AgCu5 [Cmmm] by DFT-PBEsol → volume 12.2 Å³ per atom
ScPO4·2H2O [P21/c] by DFT-r2SCAN → hole Frohlich coupling 6.97, mean longitudinal polar phonon 80 meV
WN (10-10)/BaSb2O6 (11-20) interface by r²SCAN+rVV10 with HSE06 band edges (remark: this method failed a lab check: a barrier's change between two metals on one substrate) → electron barrier 1.46 eV, hole barrier 3.41 eV
MoBr2Cl [Pmmn] by r²SCAN+U+rVV10 → mean field temperature 629 K, Curie Weiss temperature -676 K, magnon bandwidth 104 meV, fastest magnon speed 50 km/s
YNiBi [P63mc] by DFT-r2SCAN → mean Bader charge (Y) 1.60 e, mean Bader charge (Ni) -0.67 e, mean Bader charge (Bi) -0.93 e
BTe [C2/m], interstitial H by r²SCAN+rVV10, against HSE06's band edges (remark: relaxed again to an a axis 8% shorter than its try's) → defect's donor level, below the conduction-band bottom 1.19 eV, defect's acceptor level, above the valence-band top 1.19 eV, defect's deepest level, from the nearer band edge 0.89 eV, formation energy of interstitial H⁺ at the valence-band top 1.17 eV
V5Mo4Au [P4/mmm] by DFT-r2SCAN → plasma frequency 4.47 eV, rms Fermi velocity 4.26 ×10⁵ m/s, resistivity times mean free path 11.8 ×10⁻¹⁶ Ω m², lowest plasma frequency 3.38 eV, highest plasma frequency 4.92 eV, resistivity times mean free path along best axis 9.69 ×10⁻¹⁶ Ω m²
ScPd2Ga [P63/mmc] by DFT-r2SCAN → bulk modulus 134 GPa
UMoC2 [Pnma], (102) surface, ending in U over C, U and MoC2 by DFT-r2SCAN → work function 3.05 eV
AgZnAlF6 [P-31c] by DFT-r2SCAN → rms displacement at 298 K (F, c) 0.148 Å, rms displacement at 298 K (F, perpendicular to c) 0.127 Å
POF [P21] by GW (G0W0 from HSE06) → calculated band gap 7.37 eV
Tl4In8Sn3Te19 [C2] by r²SCAN+rVV10 → shear modulus 10 GPa, Young's modulus 25 GPa
rutile MgF2 [P42/mnm], Li dopant on a Mg site (LiMg) by r²SCAN with HSE06 band edges (remark: further charges may be stable) → zero phonon line (electron capture at charge 0) 6.58 eV, relaxation energy (electron capture at charge 0) 2.07 eV, mean phonon energy (electron capture at charge 0) 52 meV, lower bound on the Huang Rhys factor (electron capture at charge 0) 39.8, classical barrier to nonradiative capture (electron capture at charge 0) 2.47 eV, emission peak if radiative (electron capture at charge 0) 4.51 eV
Rb3CrNp3Se8 [R-3m] by r²SCAN+rVV10 → electrons per atom (filled shells, Rb 4p) 6.0, band centre from the Fermi level (filled shells, Rb 4p) -11.65 eV, electrons per atom (filled shells, Cr 3d) 4.6, band centre from the Fermi level (filled shells, Cr 3d) -2.48 eV, electrons per atom (filled shells, Np 6d) 2.1, electrons per atom (filled shells, Np 5f) 4.1
LaZr2Sn [Cmcm] by DFT-r2SCAN (remark: metallic, and in good metals electrons carry most of the heat) → bulk over shear modulus 1.90, longitudinal sound speed 4.17 km/s, transverse sound speed 2.32 km/s, mean sound speed 2.58 km/s, Debye temperature 253 K, minimum lattice thermal conductivity 0.53 W/(m K)
Y6Al2SiS14 [P3] by DFT-r2SCAN → energy above hull 5 meV/atom, cohesive energy 5.34 eV/atom, density 3.66 g/cm³ [experimental value: Al0.50Y3(Si0.50Al0.50)S7 (alloy, hexagonal, P63): density 3.712 g/cm³ (single crystal, calculated from X-ray cell)]
BaRh2In3 [Cmcm] by DFT-r2SCAN → volume 23.6 Å³ per atom
Y2HfTaN4 [P2/m] by DFT-r2SCAN → electrons per atom (filled shells, Y 4d) 1.7, band centre from the Fermi level (filled shells, Y 4d) -4.14 eV, electrons per atom (filled shells, Hf 5d) 2.2, band centre from the Fermi level (filled shells, Hf 5d) -4.73 eV, electrons per atom (filled shells, Ta 5d) 3.1, band centre from the Fermi level (filled shells, Ta 5d) -4.38 eV
β-Sn [I41/amd], -0.5% uniaxial strain along [001] by DFT-r2SCAN → volume 27.5 Å³ per atom [experimental value: unstrained Sn (I41/amd): volume 27.05 Å³/atom (diffraction)]
LiBe2BO4 [I-42m], temperature: 300 by DFT-r2SCAN → lattice thermal conductivity along c at 300 K by the Boltzmann equation in r2SCAN 90.47 W/(m K)
LaY2RhPd2Sn3 [Amm2], (010) surface, 6.5 Å slab by AM05 → density of states within about 0.2 eV of the Fermi level 0.646 states/eV per atom
Zr2Fe3Co [P63/mmc] by DFT-r2SCAN → plasma frequency 3.04 eV, rms Fermi velocity 2.76 ×10⁵ m/s, resistivity times mean free path 16.0 ×10⁻¹⁶ Ω m², lowest plasma frequency 2.81 eV, highest plasma frequency 3.46 eV, resistivity times mean free path along best axis 12.4 ×10⁻¹⁶ Ω m²
Zr5MoZn4 [P4/mmm] by DFT-r2SCAN → mean Bader charge (Zr) 1.11 e, mean Bader charge (Mo) -1.26 e, mean Bader charge (Zn) -1.07 e
Cu2CdGeSe2Te2 [Fmm2] by DFT-HSE06 → calculated smallest direct gap 0.605 eV
Be2SnGeP4 [I-4], T = 300 K by DFT-r2SCAN → lattice thermal conductivity (a) 42 W/(m K), lattice thermal conductivity (b) 42 W/(m K), lattice thermal conductivity (c) 36 W/(m K)
K2SnTe3 [Cmce] by r²SCAN+rVV10 → volume 35.7 Å³ per atom [experimental value: volume 36.01 Å³/atom (170 K, diffraction)]
ordered Cd0.75Zn0.25Se [Cm] by MACE-MPA-0 (machine-learned potential) → bulk modulus 43 GPa
CaYPd8B2 [P6/mmm] by DFT-r2SCAN → mean Bader basin volume (Ca) 12.6 Å³, mean Bader basin volume (Y) 17.0 Å³, mean Bader basin volume (Pd) 18.3 Å³, mean Bader basin volume (B) 7.1 Å³
EuGd2Te4 [P2/m] by r²SCAN+rVV10 → volume 35.7 Å³ per atom
Rh2CrGa [P4/mmm] by DFT-r2SCAN → volume 13.7 Å³ per atom
K3CdF6 [P-1] by DFT-r2SCAN → formation energy -2.53 eV per atom
Sm3Rh [Pnma] by DFT-r2SCAN → net moment without 4f moments 0.44 μB per formula unit, magnetisation without 4f moments 0.045 T, spin polarisation at Fermi level percent without 4f moments 4